Experimental results

## NdMgGa (P-62m, 9 atoms per cell, diffraction)
Experimental results
unit cell volume: 216 Å³

## ThFe4P12 (Im-3, Z = 2, diffraction)
Experimental results
unit cell volume: 474 Å³